Computed values

magnesium zirconium nitride Mg<sub>4</sub>ZrN<sub>4</sub> [P-1] by hybrid DFT (HSE06) → calculated band-gap energy 2.4 eV
MgSbO2F [P21/m], -1% uniaxial strain along [001] by DFT-LDA → E<sub>strained</sub> − E<sub>unstrained</sub> 0.430 meV/atom, axial stress under uniaxial loading (tensile positive) -0.984 GPa
Bi12NiTa3O28 [P1] by DFT (r2SCAN) → cell volume per atom 15 Å³/atom
SrPtGe [I41md] by DFT (r2SCAN) → modulus of elasticity in shear 33.8 GPa, modulus of elasticity 89.1 GPa, lateral contraction ratio ν 0.32, ρ 8.28 g/cc, bulk modulus B 80.8 GPa, universal anisotropy factor A<sub>U</sub> 0.24
YNbON<sub>2</sub> [P1] by DFT (r2SCAN) → valence-band separation E<sub>v1</sub> − E<sub>v2</sub> 0.09 eV
intermetallic TaNb<sub>2</sub>Rh<sub>5</sub> [Pbam] by DFT (r2SCAN) → Ta-5d N(E<sub>F</sub>) per eV per Ta atom 1.23, Nb-4d N(E<sub>F</sub>) per eV per Nb atom 0.92, Rh-4d N(E<sub>F</sub>) per eV per Rh atom 0.59
KNi(CO3)2 [R-3] by r²SCAN+U → site-projected magnetic moment of Ni 1.56 μ_B, site-projected magnetic moment of O -0.07 μ_B
LaVO4 [P21/c], interstitial O by r²SCAN with HSE06 band edges → emission linewidth at 300 K for hole capture by the -2 charge state 0.70 eV
CaZnF4 [I41/a], (001) surface, ending in 2 F over CaZn by DFT (r2SCAN) → E<sub>surf</sub> 0.6 J/m2
Li2CeHgSe4 [P2/m] by DFT (r2SCAN) → ΔE<sub>hull</sub> 85 meV/atom, E<sub>coh</sub> 3.45 eV/atom, ρ 5.99 g/cc, SOC-corrected formation energy -1.240 eV/atom
ordered Mg<sub>1.5</sub>Zn<sub>0.5</sub>CuO<sub>3</sub> [Pm] by rVV10 → average distance from the Cu site to its 4 nearest neighbors 1.998 angstrom
H<sub>2</sub>SO<sub>5</sub> [Pbca] by r²SCAN+rVV10 → closest H–O contact distance 0.99 angstrom, closest S–O contact distance 1.42 angstrom, shortest O–O distance 1.45 angstrom
intermetallic BaAu<sub>2</sub> [I4<sub>1</sub>/amd] by N12 (remark: doubtful: it includes the strain energy of another functional's geometry) → ΔE<sub>f</sub> -0.5 eV/atom
C<sub>14</sub>H<sub>24</sub>Si<sub>2</sub> [C2/m] by optB88-vdW → calculated lowest direct bandgap 4.654 eV
intermetallic Ni<sub>2</sub>Pd<sub>2</sub>Au [P-3m1], (01-11) facet by DFT (r2SCAN) → E<sub>surf</sub> 1.4 J/m2
gold silver sulfide AuAgS<sub>4</sub> [P2/c] by hybrid DFT (HSE06) → ΔE<sub>f</sub> 0.0 eV/atom
nickel hafnium telluride NiHf<sub>4</sub>Te<sub>3</sub> [P4/nmm] by r²SCAN+rVV10 → cell volume per atom 23 Å³/atom
Cd2Mn3SSe4 [R3m] by MACE-MPA-0 (machine-learned potential) (remark: not the ground state) → ΔE<sub>f</sub> -0.5 eV/atom
barium magnesium iron hydride BaMg<sub>2</sub>FeH<sub>8</sub> [P-3m1] by DFT (r2SCAN) → clamped-ion dielectric permittivity ε(∞) 4.20, ionic contribution to the dielectric constant 7.76, refractive index n 2.05, Δn 0.028, below-bandgap Fresnel reflectance 0.118, electronic dipole polarizability 15.1 Å³ per formula unit
YNi4P2 [P42/mnm] by DFT (r2SCAN) → critical temperature for superconductivity with Coulomb parameter μ* = 0.10 0.15 K, critical temperature for superconductivity with Coulomb parameter μ* = 0.16 0.00 K
ordered MoS<sub>0.5</sub>SeTe<sub>0.5</sub> [C2/m], 2D sheet, 1 layer by r²SCAN+D3(BJ) (remark: doubtful) → CBM depth below vacuum 3.6 eV
TeBiCl [Cmc2<sub>1</sub>] by r²SCAN+D3(BJ) → cell volume per atom 33 Å³/atom
A15 Ta<sub>3</sub>Sb, spin-orbit: if heavy by the Boltzmann equation for a metal (on r²SCAN's electron-phonon coupling, with PBEsol's spin-orbit correction) → intrinsic (phonon-limited) resistivity ρ<sub>e</sub>-ph at T = 300 K (r²SCAN plus SOC correction, if any) 100.41 μΩ·cm, r2SCAN electron-phonon resistivity at 300 K in the lowest-resistivity direction, including any SOC correction 100.41 μΩ·cm, maximum-to-minimum directional resistivity ratio from r2SCAN with any spin-orbit coupling correction 1.00, r2SCAN electron mean free path at 300 K, including any spin-orbit correction 5.0 nm, electron Drude lifetime τ<sub>D</sub> at T = 300 K from r2SCAN, with spin–orbit correction if any 14.1 fs, r2SCAN resistivity of a square wire of width 8 nm at 300 K, including any spin-orbit correction 134.9 μΩ·cm
BaMnCO<sub>3</sub>F<sub>2</sub> [P6<sub>3</sub>/m], spins alternating (0001) planes by mTASK → maximum local spin moment 4.686 μ_B
ScPSe<sub>2</sub>S<sub>2</sub> [P-1] by r²SCAN+rVV10 → electron effective mass m* (in-plane) 0.82 mₑ, density of states effective mass for electrons 1.7 mₑ, conduction band effective density of states N<sub>c</sub> at 300 K 5.6e+19 cm⁻³, CB1–CB2 separation 0.53 eV, hole eff. mass 1.3 mₑ, in-plane m<sub>h</sub>* 1.1 mₑ
BiAtCl<sub>2</sub> [C2/m] by r²SCAN + spin-orbit coupling → energy separation of the spin-split valence bands 0.00 meV, spin-splitting coefficient α<sub>VB</sub> 0.00 eV Å, conduction-band spin splitting Δ<sub>c</sub> 0.00 meV, spin-splitting strength α in the conduction band 0.00 eV Å
thallium tin sulfide Tl<sub>4</sub>SnS<sub>3</sub> [P4/ncc] by r²SCAN + spin-orbit coupling → energy separation of the spin-split valence bands 0.00 meV, spin-splitting coefficient α<sub>VB</sub> 0.00 eV Å, conduction-band spin splitting Δ<sub>c</sub> 0.00 meV, spin-splitting strength α in the conduction band 0.00 eV Å
CuAl<sub>2</sub> (211) (I4/mcm) on NbP (103) (I4<sub>1</sub>md) by r²SCAN+rVV10 → work of separation 2.31 J/m2, minimum interfacial distance 2.24 angstrom, work function of CuAl<sub>2</sub> minus that of NbP -0.73 eV
CaAgCu2F8 [I-4] by DFT (r2SCAN) → magnetization 0.076 T
iridium germanide IrGe [P6<sub>3</sub>/mmc] by vdW-DF-cx → average DOS within approximately ±0.2 eV of the Fermi level 0.363 states/eV per atom, average electron speed at the Fermi level 8.221 10⁵ m/s
Mn<sub>2</sub>CrSiS<sub>6</sub> [R3] by HISS → calculated band-gap energy 0.0 eV
CsCdP3O9 [Pnma] by DFT (r2SCAN) → cell volume per atom 16 Å³/atom; vs observed: volume 16.21 Å³/atom (diffraction)